Calculated properties

ordered Zn$_{0.75}$Cd$_{0.25}$As$_{2}$ in P$\bar{3}$m1
functional: DFT-PBEsol
mean atomic volume: 19.1 Å3/atom

perovskite barium metastannate
functional: r2SCAN0
mean atomic volume: 13.8 Å3/atom
experiment: volume = 13.87 Å³/atom (diffraction)